Crystal  Symmetry  Case  Functional  Remark  Highest-frequency Γ mode without LO–TO splitting [1/cm]  lab value
strontium zinc oxide (SrZnO2)  R-3m  -  PBEsol+U  without LO-TO splitting  754  -
intermetallic RuCuZn2  P4/mmm  -  DFT (LDA)  without LO-TO splitting  286  -
LaGeN2F  Cmcm  -1.6% uniaxial strain along [100]  hybrid DFT (HSE06)  without LO-TO splitting  995  -
ordered Ba0.75Sr0.25GaSi  P-6m2  -1.5% uniaxial strain along [0001]  PET-MAD-S 1.6 (machine-learned potential)  without LO-TO splitting  351  -
ordered Ba0.5Ca0.5AgAs  P-3m1  -  r2SCAN+rVV10  without LO-TO splitting  204  -
B13N2  C2/m  -  DFT (r2SCAN)  without LO-TO splitting  1295  -
NaCaCdSb (sodium calcium cadmium antimonide)  F-43m  -  DFT-PBEsol  without LO-TO splitting  166  -
Ce2PdZnO6 (cerium palladium zinc oxide)  R-3  -  MACE-MPA-0+D3(BJ) (machine-learned potential)  without LO-TO splitting  514  -
CsVOF3  Pbam  -  r2SCAN+U  without LO-TO splitting  1037  -
In4Al2PSb5  P3m1  +1.5% biaxial strain in the (0001) plane  PET-OMat-S (machine-learned potential)  without LO-TO splitting  306  -
intermetallic MgZrNi2  Fm-3m  +1.5% shear strain between [001] and [110]  PET-MAD-S 1.6 (machine-learned potential)  without LO-TO splitting  298  -
ZnFe(CO3)2  P-1  -  r2SCAN+U  without LO-TO splitting  1420  -
CuBC4N4  P-43m  -3% uniaxial strain along [001]  DFT-PBEsol  without LO-TO splitting  2267  -
ordered Ba0.5Sr0.5F  R-3m  +1.5% biaxial strain in the (0001) plane  DFT (r2SCAN)  without LO-TO splitting  282  -
intermetallic SrZn2CdGa  I4mm  -  DFT-PBEsol  without LO-TO splitting  189  -
scandium(III) selenide (Sc2Se3)  P2_1/m  -  PET-OMat-S (machine-learned potential)  without LO-TO splitting  299  -
C4H12F4O2Se2Sn2  P-1  at 8 GPa  MACE-MPA-0+D3(BJ) (machine-learned potential)  without LO-TO splitting  3160  -
beta-molybdenum disilicide  -  -  DFT-PBEsol  without LO-TO splitting  417  MoSi2 (I4/mmm): highest zone-centre phonon = 440 cm⁻¹ (Raman scattering)
CaCuBiTe3  P21/m  -  PET-OMat-S (machine-learned potential)  without LO-TO splitting  163  -
Ag2ZnSiSe4  I-4  -  DFT (LDA)  without LO-TO splitting  390  -
Hf3TaC (hafnium tantalum carbide)  Pm-3m  -  DFT-PBEsol  without LO-TO splitting  559  -
K2Zn4Mn2Si4O15  Imm2  -  r2SCAN+U  without LO-TO splitting  1060  -
ordered Sn0.125Si0.875  P-4m2  on the lattice of GeSi7  DFT (r2SCAN)  without LO-TO splitting  528  -
intermetallic Mg2Rh3In  Cmmm  -1.5% uniaxial strain along [100]  hybrid DFT (HSE06)  without LO-TO splitting  313  -